First-principles data

LiNbO3-type MnTiO₃ was studied in LAK, where its largest spin moment on one atom equals 4.453 μB. In experiments on MnTiO3 (R3c), the ordered moment is 3.9 μB (for Mn, at 2 K, by neutron diffraction).

ordered La₂Se₁.₅S₀.₅Po (space group Cm) was studied in DFT-PBEsol, where its mean electron effective mass equals 0.60 m_e.

Sb₂Te₃(001) surface (space group C2/m) (terminated by 2 Te over Sb, from the bulk band edges) was studied in hybrid DFT (HSE06), where its surface ionization energy equals 4.98 eV.

Within DFT (r2SCAN), Nb₂SrO₄ (space group Pbcm) (absolute temperature 300 K) is found to have a median free path (heat carriers) of 35 nm, a median speed (heat carriers) of 3.6 km/s and a median lifetime (heat carriers) of 11 ps.

Within DFT (r2SCAN), a fluorine-for-sulfur substitution neighboring a phosphorus-for-sulfur substitution (FS–PS) in molybdenite (MoS₂) (space group P6₃/mmc) (remark: F_S–P_S(-2) has its parts in two layers; at or just beyond a band edge in HSE06) is found to have a transition level above valence band (-1/-2) of 1.17 eV.

Within DFT (r2SCAN), Mg₃TeO₆ (space group R3̄) is found to have a rms displacement along one axis at 0 K (Mg) of 0.050 Å, a rms displacement along one axis at 0 K (Te) of 0.027 Å and a rms displacement along one axis at 0 K (O) of 0.053 Å.

ZnBeAsI(010) surface (space group Pna2₁) was studied in band alignment (HSE06, as a correction to r2SCAN+rVV10) (remark: about 0.3 eV more on a face of like energy; a learned potential puts a cut that couldn't be used 0.06 J/m² lower), where its margin for making hydrogen at pH 7 by HSE06 equals 1.01 eV.

Within r2SCAN+rVV10 with HSE06 band edges, Ni on Ge's site in Ag2HgGeTe2S2 (space group C2) (in the growth that favours it most) (remark: further charges may be stable) is found to have a formation energy with Fermi level at valence band top (charge 0) of 1.18 eV, a formation energy with Fermi level at valence band top (charge -1) of 1.71 eV, a formation energy with Fermi level at valence band top (charge -2) of 2.56 eV and a formation energy with Fermi level at valence band top (charge -3) of 4.25 eV.

ZrY₂S₅(110) surface (space group Pnma) (terminated by S over 2 S) was studied in DFT (r2SCAN), where its surface energy equals 0.79 J/m2.

Within r2SCAN+rVV10, NpAc₃Rb₃Se₈ (space group R3̄m) is found to have an electrons per atom (filled shells, Rb 4p) of 6.0, a band centre from the valence band top (filled shells, Rb 4p) of -10.23 eV, an electrons per atom (filled shells, Ac 6d) of 1.7, an electrons per atom (filled shells, Ac 5f) of 0.4, a band centre from the valence band top (filled shells, Ac 5f) of -2.14 eV and an electrons per atom (filled shells, Np 6d) of 2.2.

Within DFT (r2SCAN), Sn₂Au₃Ag₂ (space group C2/m) is found to have an electrons per atom (filled shells, Sn 5p) of 2.8 and a band centre from the Fermi level (filled shells, Sn 5p) of -3.54 eV.

CaPdAuZn (space group R3m) was studied in r2SCAN+SOC, where its density of states within about 0.2 eV of the Fermi level equals 0.349 states/eV per atom and its mean Fermi velocity equals 8.068 10⁵ m/s.

SnBa₂SbO₆ (space group Fm3̄m) was studied in DFT (r2SCAN), where its wavelength (dip in reflectance) equals 560 nm and its reflectance (dip in reflectance) equals 1 %.

Within r2SCAN+rVV10, SnSbTe₃ (space group P2₁/m) (remark: without LO-TO splitting) is found to have a highest zone-center phonon frequency of 172 cm-1.

Within DFT (r2SCAN), AlVGe (space group P3₂12) is found to have a bulk modulus of 119 GPa.

Within DFT (r2SCAN), D019 Fe₃Ge (space group P6₃/mmc) is found to have a largest atomic moment of 2.67 μB, a magnetisation of 1.81 T, a size of the spin polarisation at Fermi level of 25 % and a lead of parallel spins over the best other order of 66 meV per magnetic atom. Measurements on it find an ordered moment of 2 μB (hexagonal kagome, Mn3Sn type, for Fe) and a saturation moment per atom of 1.65 μB (ε (hexagonal)).